DFT results

## tetragonal Cr4Mo5 [I4/mmm]
DFT (r2SCAN) results
energy above hull: 131 meV/atom
cohesive energy: 4.55 eV/atom
states at Fermi level: 0.32 per eV per atom
unenhanced Sommerfeld coefficient: 6.75 mJ/(mol K²)
density: 8.76 g/cm³

## monoclinic BaCu7K3S6 [C2/m]
DFT (r2SCAN) results
isochoric heat capacity (50 K): 148 J/(mol K)
isochoric heat capacity (100 K): 280 J/(mol K)
isochoric heat capacity (200 K): 372 J/(mol K)
isochoric heat capacity (298 K): 398 J/(mol K)
isochoric heat capacity (600 K): 416 J/(mol K)
isochoric heat capacity (1000 K): 422 J/(mol K)

## tetragonal Au3Pd [I4/mmm]
PBEsol+DMFT results
electronic heat capacity coefficient γ: 2.728 mJ/(mol K²)

## monoclinic AuBa4I2Ir [P2/m]
r²SCAN+rVV10 results
energy above hull: 21 meV/atom
cohesive energy: 3.97 eV/atom
states at Fermi level: 0.69 per eV per atom
unenhanced Sommerfeld coefficient: 12.96 mJ/(mol K²)
density: 6.41 g/cm³
formation energy with spin-orbit coupling: -1.045 eV/atom

## tetragonal GeNb4Sc4Sn3 [I4mm]
PBEsol+DMFT results
electronic heat capacity coefficient γ: 35.10 mJ/(mol K²)

## Ag3Sn with Au on 4 of 18 Ag sites and Sb on 2 of 6 Sn sites
DFT (r2SCAN) results
volume change on forming from the elements: -5.86 %
heat of formation: -0.0163 eV/atom
energy above competing phases: 0.048 eV/atom

## orthorhombic B3F3Li2O4 [P2_12_12_1]
DFT (r2SCAN) results
vibrational entropy (50 K): 16 J/(mol K)
vibrational entropy (100 K): 47 J/(mol K)
vibrational entropy (200 K): 110 J/(mol K)
vibrational entropy (298 K): 172 J/(mol K)
vibrational entropy (600 K): 320 J/(mol K)
vibrational entropy (1000 K): 455 J/(mol K)

## hexagonal RhSb2Y6 [P-62m]
r²SCAN+rVV10 results
energy above hull: 9 meV/atom
cohesive energy: 5.05 eV/atom
states at Fermi level: 0.48 per eV per atom
unenhanced Sommerfeld coefficient: 10.08 mJ/(mol K²)
density: 6.00 g/cm³
formation energy with spin-orbit coupling: -0.882 eV/atom

## Ni7PdSi8 [P-1]
DFT (r2SCAN) results
vibrational entropy (50 K): 16 J/(mol K)
vibrational entropy (100 K): 83 J/(mol K)
vibrational entropy (200 K): 246 J/(mol K)
vibrational entropy (298 K): 378 J/(mol K)
vibrational entropy (600 K): 637 J/(mol K)
vibrational entropy (1000 K): 837 J/(mol K)

## hexagonal Au3Rh2Y3 [P-62m], (10-10) surface, 6.2 Å film
PBEsol+DMFT results
electronic heat capacity coefficient γ: 10.528 mJ/(mol K²)

## tetragonal CuRu4 [I4/m]
PBEsol+DMFT results
electronic heat capacity coefficient γ: 17.950 mJ/(mol K²)

## Y3Ru4Ga4 [Immm]
DFT (r2SCAN) results
energy above hull: 85 meV/atom
cohesive energy: 4.93 eV/atom
states at Fermi level: 0.57 per eV per atom
unenhanced Sommerfeld coefficient: 14.9 mJ/(mol K²)
density: 7.76 g/cm³

## Al2CoNi2, thin film exposing the (001) face, about 7 Å thick (on the ordered crystal's own axes)
PBEsol+DMFT results
electronic heat capacity coefficient γ: 11.320 mJ/(mol K²)

## tetragonal HfNi2Si2 [I4/mmm]
PBEsol+DMFT results
electronic heat capacity coefficient γ: 5.790 mJ/(mol K²)

## Sc2MnAgC [P4/mmm]
PBEsol+DMFT results
remark: not the ground state
electronic heat capacity coefficient γ: 60.25 mJ/(mol K²)

## orthorhombic MgNi2O4 [Pbcm]
r²SCAN+U results
energy above hull: 73 meV/atom
states at Fermi level: 0.014 per eV per atom
unenhanced Sommerfeld coefficient: 0.21 mJ/(mol K²)
density: 5.44 g/cm³

## monoclinic CoI2O6 [P2_1]
DFT (r2SCAN) results
vibrational entropy (50 K): 20.7 J/(mol K)
vibrational entropy (100 K): 64.8 J/(mol K)
vibrational entropy (200 K): 145.8 J/(mol K)
vibrational entropy (298 K): 210.6 J/(mol K)
vibrational entropy (600 K): 346.5 J/(mol K)
vibrational entropy (1000 K): 455.4 J/(mol K)

## CoS2 [Pa-3], double counting: fixed, bands: r2scan, kelvin: 600
r²SCAN+DMFT at 600 K with a fixed double counting results
magnetic ions' share of the states at the poorer edge of the gap by DMFT, taken as 0 if there is no gap or a wide band sets it: 0.00 %
electronic heat capacity coefficient by DMFT: 16.8 mJ/(mol K²)
experimental value: CoS2 (Pa-3): Sommerfeld coefficient = 21 mJ/(mol K²) (from the heat capacity, on a single crystal)

## tetragonal AgPd6Ta [P4/mmm]
PET-MAD, by thermodynamic integration results
melting point by a universal potential: 1511 K
heat of fusion by a universal potential: 184.8 kJ/mol
change of volume on melting by a universal potential: 6.4 %

## TiHg [P4/mmm]
PBEsol+DMFT results
electronic heat capacity coefficient γ: 11.816 mJ/(mol K²)

## tetragonal CdGeK2S4 [I-42m]
a learned potential, harmonic, at constant volume, without any electrons' part, on a structure that the potential relaxed and DFT didn't results
harmonic heat capacity at 298 K by a learned potential: 183.2 J/(mol K)

## trigonal BaPd2Sb2Zr [P-3m1], -1.5% biaxial strain in the (0001) plane
PBEsol+DMFT results
electronic heat capacity coefficient γ: 5.424 mJ/(mol K²)

## rhombohedral N2V3 [R-3c]
PBEsol+DMFT results
electronic heat capacity coefficient γ: 10.555 mJ/(mol K²)

## BaNi2Si [R-3m]
PBEsol+DMFT results
electronic heat capacity coefficient γ: 9.340 mJ/(mol K²)